{"compound": "KLi3SiS4", "space_group": "P-1", "method": "r2SCAN", "mean atomic volume [Å3/atom]": 21}
{"compound": "Ba2Au2Te2Se", "space_group": "C2/m", "method": "HSE06", "mean atomic volume [Å3/atom]": 36}
{"compound": "CsRbPb2STe2", "space_group": "Cm", "method": "PBEsol", "mean atomic volume [Å3/atom]": 42}
{"compound": "Mn2FeGeN", "space_group": "P4/mmm", "method": "r2SCAN", "mean atomic volume [Å3/atom]": 12}
{"compound": "C15 ZrV2", "space_group": "Fd-3m", "method": "HSE06", "mean atomic volume [Å3/atom]": 16, "experiment": "volume = 17.01 Å³/atom (diffraction)"}
{"compound": "CoCu6", "space_group": "R-3m", "method": "r2SCAN", "mean atomic volume [Å3/atom]": 11}
{"compound": "MnCoAs", "space_group": "F-43m", "method": "r2SCAN", "mean atomic volume [Å3/atom]": 14}
{"compound": "tetragonal TiRh", "system": "+1.5% uniaxial strain parallel to [001]", "method": "PBEsol", "mean atomic volume [Å3/atom]": 14, "experiment": "unstrained TiRh (P4/mmm): volume = 14.60 Å³/atom (diffraction)"}
{"compound": "Y5In3", "space_group": "P63/mcm", "method": "r2SCAN", "mean atomic volume [Å3/atom]": 29}
{"compound": "chalcopyrite magnesium silicon arsenide", "space_group": "I-42d", "method": "r2SCAN", "mean atomic volume [Å3/atom]": 23}
{"compound": "Y5P", "space_group": "R-3m", "method": "r2SCAN+D3(BJ)-ATM", "mean atomic volume [Å3/atom]": 31}
{"compound": "HgP2", "space_group": "C2/m", "method": "PBEsol", "remark": "doubtful", "mean atomic volume [Å3/atom]": 21}
{"compound": "Y2Cu", "space_group": "Pnma", "method": "r2SCAN", "mean atomic volume [Å3/atom]": 25}
{"compound": "Ruddlesden-Popper K3Zn2F7", "system": "+2.4% biaxial strain parallel to (100)", "method": "r2SCAN", "mean atomic volume [Å3/atom]": 15, "experiment": "unstrained K3Zn2F7 (I4/mmm): volume = 14.54 Å³/atom (diffraction)"}
{"compound": "calcium ferrite", "space_group": "P1", "method": "r2SCAN", "mean atomic volume [Å3/atom]": 13}
{"compound": "C2H4Sb4", "space_group": "P21/c", "system": "+2% biaxial strain parallel to (010)", "method": "r2SCAN+D3(BJ)", "mean atomic volume [Å3/atom]": 18}
{"compound": "Sc3Zr", "space_group": "I4/mmm", "method": "r2SCAN+SOC", "mean atomic volume [Å3/atom]": 24}
{"compound": "Cs7CuPt4Br8Cl16", "space_group": "Cm", "method": "HSEsol", "mean atomic volume [Å3/atom]": 32}
{"compound": "Ag2AuGe2Si3P6", "space_group": "Cm", "method": "r2SCAN", "mean atomic volume [Å3/atom]": 20}
{"compound": "germanium difluoride", "space_group": "P212121", "method": "r2SCAN+rVV10", "mean atomic volume [Å3/atom]": 15, "experiment": "volume = 16.73 Å³/atom (diffraction)"}
{"compound": "MgGe2", "space_group": "R-3m", "method": "HSEsol+SOC", "mean atomic volume [Å3/atom]": 20}
{"compound": "HfVCAs", "space_group": "P-3m1", "method": "r2SCAN", "mean atomic volume [Å3/atom]": 14}
{"compound": "IrRuCuAl", "space_group": "F-43m", "method": "r2SCAN", "mean atomic volume [Å3/atom]": 13}
{"compound": "1T-TiSeS", "method": "r2SCAN+rVV10", "mean atomic volume [Å3/atom]": 21}